Calculated properties

Ru2CeP2 (#139) by r2SCAN -> energy above hull 0.0 meV/atom, cohesive energy 5.78 eV/atom, states at Fermi level 0.61 per eV per atom, unenhanced Sommerfeld coefficient 7.15 mJ/(mol K²), density 8.31 g/cm³
CuNb2CS2 (#156) by PBEsol+DMFT -> electronic heat capacity coefficient γ 3.960 mJ/(mol K²)
magnesium telluride (MgTe) (#194), element: Te by r2SCAN+rVV10, harmonic, at constant volume -> harmonic heat capacity at 298 K by r2SCAN 47.8 J/(mol K)
rhombohedral BFO (BiFeO3) (#161) by r2SCAN+U -> isochoric heat capacity (50 K) 21.0 J/(mol K), isochoric heat capacity (100 K) 47.0 J/(mol K), isochoric heat capacity (200 K) 85.0 J/(mol K), isochoric heat capacity (298 K) 102.5 J/(mol K), isochoric heat capacity (600 K) 118.5 J/(mol K), isochoric heat capacity (1000 K) 122.5 J/(mol K)
Ca2Ge2Si (#12) by r2SCAN -> energy above hull 70 meV/atom, cohesive energy 3.85 eV/atom, states at Fermi level 0.22 per eV per atom, unenhanced Sommerfeld coefficient 2.55 mJ/(mol K²), density 3.67 g/cm³
In2NiBa6 (#14) by r2SCAN -> energy above hull 81 meV/atom, cohesive energy 2.64 eV/atom, states at Fermi level 0.61 per eV per atom, unenhanced Sommerfeld coefficient 12.96 mJ/(mol K²), density 4.41 g/cm³
K2MnCl6 (Fm-3m) by r2SCAN+U -> isochoric heat capacity (50 K) 90.9 J/(mol K), isochoric heat capacity (100 K) 152.1 J/(mol K), isochoric heat capacity (200 K) 198.0 J/(mol K), isochoric heat capacity (298 K) 211.5 J/(mol K), isochoric heat capacity (600 K) 221.4 J/(mol K), isochoric heat capacity (1000 K) 223.2 J/(mol K)
Cu3ZrHf (#63) by r2SCAN -> energy above hull 61 meV/atom, cohesive energy 4.87 eV/atom, states at Fermi level 0.65 per eV per atom, unenhanced Sommerfeld coefficient 7.65 mJ/(mol K²), density 9.61 g/cm³, formation energy with spin-orbit coupling -0.127 eV/atom
Y2Cu7Ga3 (P2/m) by r2SCAN -> energy above hull 0.0 meV/atom, cohesive energy 4.04 eV/atom, states at Fermi level 0.38 per eV per atom, unenhanced Sommerfeld coefficient 10.8 mJ/(mol K²), density 7.56 g/cm³
orthorhombic calcium metatantalate (CaTa2O6) by r2SCAN -> volume at 300 K 12.54 Å³/atom, density at 300 K 7.33 g/cm³, static bulk modulus 140 GPa, bulk modulus at 0 K 136 GPa, bulk modulus at 300 K 133 GPa, heat capacity at constant pressure at 300 K 172.8 J/(mol K); vs experimental value: volume = 12.41 Å³/atom (diffraction)
BiBa3 (#11) by r2SCAN+rVV10 -> energy above hull 90 meV/atom, cohesive energy 2.99 eV/atom, states at Fermi level 0.32 per eV per atom, unenhanced Sommerfeld coefficient 3.04 mJ/(mol K²), density 4.89 g/cm³, formation energy with spin-orbit coupling -0.672 eV/atom
Cr4CuSe8 (#216) by r2SCAN -> energy above hull 22 meV/atom, cohesive energy 3.61 eV/atom, states at Fermi level 0.42 per eV per atom, unenhanced Sommerfeld coefficient 12.7 mJ/(mol K²), density 5.59 g/cm³
C40 niobium disilicide by r2SCAN with the coupling to phonons -> Sommerfeld coefficient γ in r2SCAN, with any correction for spin-orbit coupling 3.14 mJ/(mol K²); vs experimental value: Sommerfeld coefficient = 3.45 mJ/(mol K²) (low-temperature specific heat)
GaRh3Ni (#63) by r2SCAN -> energy above hull 68 meV/atom, cohesive energy 5.02 eV/atom, states at Fermi level 0.97 per eV per atom, unenhanced Sommerfeld coefficient 11.40 mJ/(mol K²), density 11.06 g/cm³
In8ZnMg2 (#123) by r2SCAN -> cohesive energy 2.22 eV/atom, states at Fermi level 0.39 per eV per atom, unenhanced Sommerfeld coefficient 10.2 mJ/(mol K²), density 6.45 g/cm³
Rh2LaAs2 (#139) by r2SCAN -> energy above hull 77 meV/atom, cohesive energy 5.10 eV/atom, states at Fermi level 0.90 per eV per atom, unenhanced Sommerfeld coefficient 10.60 mJ/(mol K²), density 8.60 g/cm³